compound & symmetry & system & method & remark & result & experiment \\
\hline
4Hc-tantalum diselenide & #186 & free-standing 2D crystal, 4 monolayers & PBE+D3(BJ) & - & cleavage energy 0.60 J/m2 & - \\
calcite-type scandium borate & #167 & 4.5 GPa & HSE06 & - & calculated smallest direct gap 6.485 eV & - \\
Fe2VO4 & R3m & - & r2SCAN+U & - & largest atomic moment 3.72 μB; magnetisation 0.77 T; lead of parallel spins over the best other order -73 meV per magnetic atom & Fe2VO4 (spinel, Fd-3m): saturation moment per atom = 0.103 μB \\
tetragonal Al2PAs & #115 & (001) in-plane biaxial strain of +4.5% & LDA & - & volume 22.0 Å³/atom & - \\
TaVSi & P3m1 & - & PBEsol & - & resistivity times mean free path, ρλ (along c) 16.39 10⁻¹⁶ Ω m² & - \\
tetragonal Ga2Li & #123 & - & r²SCAN & - & volume 16.4 Å³/atom & - \\
tetragonal Pt4Rh4B & #139 & - & PBE & - & net magnetic moment 0.00 μB/atom & - \\
BaZnO2 & P3121 & carriers: electrons & PBEsol, with HSE06's band energies & - & acoustic phonons' share of the electrons' resistance, to the nearest 5% 5 %; electrons' density-of-states mass on HSE06's bands 0.39 mₑ & - \\
cubic PtMg & #198 & - & r²SCAN & - & net magnetic moment 0.00 μB/atom & - \\
orthorhombic PtRh3Y2Si4 & #72 & compare: mixture & PBEsol against the same mixture & - & energy in PBEsol above the mixture of its competing phases 19 meV per atom & - \\
monoclinic NO2H4F5 & #5 & - & HSE06 & - & calculated least direct gap 5.63 eV & - \\
tetragonal CaSb3O4Br3 & #107 & - & r2SCAN with spin-orbit coupling & - & spin splitting at the conduction edge in r2SCAN 0.000 meV; spin splitting at the valence edge in r2SCAN 0.000 meV; linear coefficient of the conduction edge's spin splitting in r2SCAN 0.04 eV Å; linear coefficient of the valence edge's spin splitting in r2SCAN 0.01 eV Å; valley splitting of the valence edge in r2SCAN 0.000 meV & - \\
CsCl-type MgRh & Pm-3m & - & r²SCAN & - & density 7.16 g/cm³; energy above competing phases -60 meV/atom; cohesive energy 4.04 eV/atom; states at Fermi level 0.45 per eV per atom & - \\
double perovskite ZrMgLa2O6 & - & - & r²SCAN & - & formation energy -3.59 eV/atom & - \\
rhombohedral TlNaSe2 & #166 & - & r2SCAN+rVV10 & - & formation energy -0.66 eV/atom & - \\
hexagonal SnGaSr & #194 & - & r²SCAN & - & shear modulus 30.3 GPa; Young's modulus 74 GPa & - \\
ThBe2 & P6/mmm & - & r²SCAN & - & net magnetic moment 0.00 μB/atom & - \\
tetragonal CaRbAs & #129 & - & r²SCAN & - & net magnetic moment 0.00 μB/atom & - \\
rhombohedral Li5H4F & #160 & - & DD-r2SCANH & - & excess of the least direct gap over the band gap by DD-r2SCANH 0.12 eV & - \\
SmHoIn2O6 & Amm2 & - & HSE06 & 4f levels left out & calculated band gap 4.21 eV & - \\
1T-tin disulfide & - & (0001) in-plane biaxial strain of -2% & LDA (VWN) & - & hole mass (harmonic mean over directions) 0.528 m_e & - \\
trigonal Pb2BrF3 & #164 & - & optB86b-vdW & - & density 7.96 g/cm³; energy above competing phases 44 meV/atom & - \\
cubic boron nitride & - & - & LAK & - & volume 6.0 Å³/atom & volume = 5.91 Å³/atom (diffraction) \\
rhombohedral lithium tetrafluoroborate (LiBF4) & #148 & - & r2SCAN+rVV10 & - & bulk modulus 32 GPa & - \\